Simulation summary

When monoclinic YMn3Zn9 (C2/m) is calculated with GGA-PBEsol (remark: not the ground state), the net magnetization is 0.63 μ_B/atom.
We ran r2SCAN meta-GGA on orthorhombic CaRu2Se5 (Pca2_1) and found that its volume per atom is 20.2 A^3/atom.
We ran r2SCAN meta-GGA on NbO2 (P-1) (at 300 K) (remark: metallic, and in good metals electrons carry most of the heat; the lattice part leaves out scattering by electrons, so may be too high) and found that its lattice thermal conductivity (k_L) is 7.8 W m⁻¹ K⁻¹, its lattice contribution to thermal conductivity in the isotopically pure limit is 7.8 W m⁻¹ K⁻¹, its polycrystalline lattice thermal conductivity (100 nm grain size) is 5.3 W m⁻¹ K⁻¹, its lattice component of thermal diffusivity is 3.1 mm²/s, its constant-volume heat capacity is 2.48 MJ/(m³ K) and its anharmonic phonon linewidth as a percentage of phonon frequency (weighted by heat capacity) is 1.9. When NbO2 (I41/a) is measured, the thermal conductivity is 2.9 W/(m K) (film, 52 nm, along c, 295 K, time-domain thermoreflectance).
We ran r2SCAN meta-GGA on orthorhombic BaSrSi (Pnma) (at 600 K) and found that its median heat-carrier MFP is 8.7 nm, its median heat-carrier speed is 1.6 km/s and its median lifetime of heat-carrying phonons is 4.6 ps.
When Al on Si's site next to B on C's site in 3C-SiC (F-43m) is calculated with r2SCAN meta-GGA, the binding energy E_b (> 0 is attractive) for Al_Si′ + B_C^{×} -> (Al_Si–B_C)′ is 0.23 eV and the binding energy E_b (> 0 is attractive) for Al_Si′ + B_C′ -> (Al_Si–B_C)′′ is -1.04 eV.
We ran r2SCAN+rVV10 on rhombohedral Bi2SiTe4 (R-3m) and found that its volume per atom is 31.8 A^3/atom.
When the trigonal lanthanum oxycyanamide(10-10) surface (P-3m1) (terminated by a half-occupied layer of CN2, with LaO beneath) is calculated with r2SCAN meta-GGA, the E_surf is 0.90 J/m2.
When monoclinic CaP2 (P2_1/c) is calculated with HSE06 hybrid DFT, the electronic contribution to the dielectric constant is 8.37, the refraction index is 2.89, the double refraction is 0.408, the sub-bandgap reflectance is 0.236 and the electronic contribution to the polarizability is 11.2 Å³ per formula unit.
When trigonal SrMg2F6 (P-31m) (at 600 K) is calculated with r2SCAN meta-GGA, the median heat-carrier MFP is 8.2 nm, the median heat-carrier speed is 3.1 km/s and the median lifetime of heat-carrying phonons is 2.5 ps.
When orthorhombic Al5P3Se3 (Pmm2) is calculated with r2SCAN meta-GGA, the maximum e_33 over all directions is 0.20 C/m², the maximum longitudinal piezoelectric strain coefficient is 2.2 pC/N, the largest piezoelectric shear constant d is 4.9 pC/N, the absolute hydrostatic piezoelectric constant d_h is 0.8 pC/N, the maximum longitudinal piezoelectric voltage coefficient g_33* is 28.9 mV m/N and the maximum thickness-mode electromechanical coupling coefficient k_t² is 0.4 %.
When trigonal Sr9Pb3N2 (P-3m1) is calculated with r2SCAN meta-GGA, the total m_s (with SOC) is 0.93 μB per formula unit.
When orthorhombic BaAl2Si2 (Cmcm) is calculated with r2SCAN meta-GGA, the modulus of the aluminum nuclear quadrupole coupling e²Qq/h is 3.42 MHz, the highest Al NQR frequency is 1.01 MHz, the electric field gradient V_zz at Si is 1.73 ×10²¹ V/m² and the asymmetry parameter η of the Si EFG tensor is 0.34.
We ran optB88-vdW+U on trigonal SrCuO6I (P312) and found that its net magnetization is 0.22 μ_B/atom.
When triclinic C4H12Br6O4Ta2 (P-1) (at 1.5 GPa) is calculated with HSE06+D3(BJ) (remark: doubtful), the hole effective mass m_h* harmonically averaged over directions is 3.490 m₀.
When CuZrVS4 (Imma) is calculated with r2SCAN with spin–orbit coupling, the Cu orbital magnetic moment (spin quantization axis along b) is 0.005 μ_B, the V orbital magnetic moment (spin quantization axis along b) is -0.029 μ_B, the m_orb(Cu) for M ∥ c is 0.009 μ_B and the m_orb(V) for M ∥ c is -0.034 μ_B.
We ran r2SCAN meta-GGA on SrYAgS3 (P21/m) and found that its electron Fröhlich coupling constant is 1.62, its binding energy of the electron polaron is 56 meV, its polaron effective mass m*_p (electron) is 0.70 m₀, its hole Fröhlich coupling constant is 2.83 and its hole polaron binding energy is 98 meV.